Within DFT-PBEsol, NaInSe<sub>2</sub> [C2/m] is found to have a mean linear thermal expansion coefficient at 300 K of 20.19 10⁻⁶/K, a mean Grüneisen parameter at 300 K of 1.479, a heat capacity at constant pressure at 300 K of 99.20 J/(mol K) and an entropy at 298.15 K of 160.96 J/(mol K). LiI [Fm-3m] was studied in PET-OMAD-S (machine-learned potential), where its mean linear thermal expansion coefficient at 300 K equals 36.95 10⁻⁶/K, its mean Grüneisen parameter at 300 K equals 1.563, its heat capacity at constant pressure at 300 K equals 50.28 J/(mol K) and its entropy at 298.15 K equals 83.60 J/(mol K). Experimentally, it has a linear thermal expansion coefficient of 59 10⁻⁶/K (NaCl structure, 298 K, dilatometer), a Grüneisen parameter of 2.22 (298.15 K, thermodynamic), a heat capacity of 50.02 J/(mol K) (298 K) and a standard entropy of 85.7 J/(mol K) (298 K). Within PET-OMAD-S (machine-learned potential), AlB2-type VB<sub>2</sub> [P6/mmm] is found to have a mean linear thermal expansion coefficient at 300 K of 5.205 10⁻⁶/K, a mean Grüneisen parameter at 300 K of 1.337, a heat capacity at constant pressure at 300 K of 45.51 J/(mol K) and an entropy at 298.15 K of 31.95 J/(mol K). When VB2 (P6/mmm) is measured, the linear thermal expansion coefficient is 7.6 10⁻⁶/K (300 to 1300 K), the heat capacity is 46.98 J/(mol K) (AlB2 type) and the standard entropy is 30.12 J/(mol K) (298.15 K). Within DFT-PBEsol, ordered Zn<sub>0.25</sub>Hg<sub>0.75</sub>Se [P-43m] is found to have a mean linear thermal expansion coefficient at 300 K of 4.412 10⁻⁶/K, a mean Grüneisen parameter at 300 K of 0.490, a heat capacity at constant pressure at 300 K of 48.36 J/(mol K) and an entropy at 298.15 K of 92.96 J/(mol K). rock-salt HfN was studied in DFT-PBEsol, where its mean linear thermal expansion coefficient at 300 K equals 6.042 10⁻⁶/K, its mean Grüneisen parameter at 300 K equals 1.832, its heat capacity at constant pressure at 300 K equals 40.02 J/(mol K) and its entropy at 298.15 K equals 44.08 J/(mol K). Experiment gives it a linear thermal expansion coefficient of 6.9 10⁻⁶/K (cubic B1, 273 to 1273 K), a heat capacity of 39.4 J/(mol K) (298.15 K) and a standard entropy of 45.66 J/(mol K) (298 K). Within PET-OMAD-S (machine-learned potential), GaB3P4 [P-43m] is found to have a mean linear thermal expansion coefficient at 300 K of 3.789 10⁻⁶/K, a mean Grüneisen parameter at 300 K of 0.722, a heat capacity at constant pressure at 300 K of 139.36 J/(mol K) and an entropy at 298.15 K of 117.20 J/(mol K). Within DFT-PBEsol, rock-salt LaBi is found to have a mean linear thermal expansion coefficient at 300 K of 10.92 10⁻⁶/K, a mean Grüneisen parameter at 300 K of 1.505, a heat capacity at constant pressure at 300 K of 49.76 J/(mol K) and an entropy at 298.15 K of 94.60 J/(mol K). rock-salt TaC [Fm-3m] was studied in PET-OMAD-S (machine-learned potential), where its mean linear thermal expansion coefficient at 300 K equals 6.096 10⁻⁶/K, its mean Grüneisen parameter at 300 K equals 2.019, its heat capacity at constant pressure at 300 K equals 37.08 J/(mol K) and its entropy at 298.15 K equals 46.72 J/(mol K). Measurements on it find a linear thermal expansion coefficient of 6.7 10⁻⁶/K (ceramic, mean up to this temperature), a heat capacity of 36.6 J/(mol K) (cubic) and a standard entropy of 10.1 cal/(mol K) (298 K, S298 - S0, without zero-point entropy).